[HSE06 with spin–orbit coupling] lead sesquioxide (R3̄), electron carriers: highest power factor over relaxation time (300 K) = 6.1 ×10¹⁰ W/(m K² s), highest power factor over relaxation time (600 K) = 16 ×10¹⁰ W/(m K² s), highest power factor over relaxation time (900 K) = 27 ×10¹⁰ W/(m K² s)
[r2SCAN+rVV10] Np₃ScCs₄S₈ (R3̄m): mean Bader charge (Cs) = 0.78 e, mean Bader charge (Sc) = 1.89 e, mean Bader charge (Np) = 1.88 e, mean Bader charge (S) = -1.33 e
[r2SCAN with spin–orbit coupling] PtZnTeO₆ (P3̄1c), electron carriers: Seebeck coefficient at 600 K (doping 1e+18 per cm³) = -473 μV/K, Seebeck coefficient at 600 K (doping 1e+19 per cm³) = -280 μV/K, Seebeck coefficient at 600 K (doping 1e+20 per cm³) = -129 μV/K, Seebeck coefficient at 600 K (doping 1e+21 per cm³) = -86 μV/K
[r2SCAN meta-GGA] SnCu₅ (C2/m): mean distance from the Cu site to its 12 nearest neighbours = 2.650 Å
[r2SCAN+U] CoMgF₅ (C2/c) (remark: has imaginary modes): most imaginary phonon frequency = -73 cm-1, highest phonon frequency = 719 cm-1, highest longitudinal phonon frequency at gamma = 719 cm-1
[r2SCAN+U with spin–orbit coupling] strontium nickelate (P6₃mc): undoped conductivity over relaxation time (a, 900 K) = 0.00020 ×10¹⁸ per Ω m s, undoped conductivity over relaxation time (c, 900 K) = 0.00022 ×10¹⁸ per Ω m s
[r2SCAN+rVV10] IrTe₆I₃ (R3̄c), evaluated at temperature T = 300 K: median speed (heat carriers along the worst direction) = 0.80 km/s, median lifetime (heat carriers along the worst direction) = 24 ps
[r2SCAN+U] U₂I₆Br (P1): magnetic moment = 0.56 μB per atom
[r2SCAN meta-GGA] PtY₂Si₃ (Fmmm): electrons per atom (filled shells, Y 4d) = 2.1, band centre from the Fermi level (filled shells, Y 4d) = -2.74 eV, electrons per atom (filled shells, Pt 5d) = 9.0, band centre from the Fermi level (filled shells, Pt 5d) = -4.28 eV, electrons per atom (filled shells, Si 3p) = 3.0, band centre from the Fermi level (filled shells, Si 3p) = -3.82 eV
[r2SCAN+rVV10] Mg4Bi3 (I-43d): interband ε2 (0.5 eV) = 36, interband ε2 (0.75 eV) = 21, interband ε2 (1 eV) = 20, interband ε2 (1.25 eV) = 14, interband ε2 (1.5 eV) = 20, interband ε2 (2 eV) = 25
[r2SCAN+rVV10] MoWTe₂S₂ (P6̄m2): elastic constant (C11) = 184 GPa, elastic constant (C12) = 49.5 GPa, elastic constant (C13) = 11.1 GPa, elastic constant (C33) = 48.3 GPa, elastic constant (C44) = 16.3 GPa
[WC] Co₃V₂ (I4/mmm): density of states within about 0.2 eV of the Fermi level = 1.005 states/eV per atom, spin polarisation near the Fermi level = -20.41 %, largest spin moment on one atom = 1.181 μB
[r2SCAN+rVV10] NaSrInCl6 (P-31c): field gradient Vzz (Cl) = 11.1 ×10²¹ V/m², field gradient's asymmetry (Cl) = 0.50, quadrupole coupling size (Cl) = 21.9 MHz, highest NQR line (Cl) = 11.4 MHz
[DFT-LDA] SnZnCs₂Te₄ (I4̄2m): bulk modulus = 22 GPa
[MACE-MPA-0 (machine-learned potential)] rh-indium(III) oxide: volume = 13.2 Å³ per atom; vs experiment: volume = 12.61 Å³/atom (diffraction)
[Meep, on PBEsol with the gap of HSE06] half-Heusler PtScSb, gap: HSE06, wavelength: 365, period: 100, width: 30, height: 150: wire-grid extinction ratio at 365 nm = 47.4 dB, wire-grid transmittance at 365 nm = 60 %